Computed values

HgF2 (space group Fm-3m); HSE06 hybrid DFT; theoretical direct gap E_g^dir 2.89 eV
CuAlSiSe4 (space group No. 82); HSE06 hybrid DFT; theoretical direct gap E_g^dir 2.25 eV
Cs5AuBi2 (space group No. 140); HSE06 hybrid DFT; theoretical direct gap E_g^dir 1.10 eV
SrUON2 (space group No. 123); HSE06 hybrid DFT; theoretical direct gap E_g^dir 1.60 eV
Na5AuI4 (space group No. 139); HSE06 hybrid DFT; theoretical direct gap E_g^dir 3.49 eV
Ag4P2O7 (space group Fmm2); r2SCAN meta-GGA; theoretical direct gap E_g^dir 1.50 eV
matlockite (PbClF) (space group No. 129); r²SCANh; theoretical direct gap E_g^dir 4.56 eV; mass per unit volume 7.12 g/cc; decomposition energy ΔE_d (compound minus competing phases) -42 meV atom⁻¹; vs observed: band gap = 5.2 eV (single crystal, reflection spectroscopy), density = 7.05 g/cm³ (tetragonal, 298 K)
Cs2BeMn2Te4 (space group No. 134); HSE06 hybrid DFT; theoretical direct gap E_g^dir 2.97 eV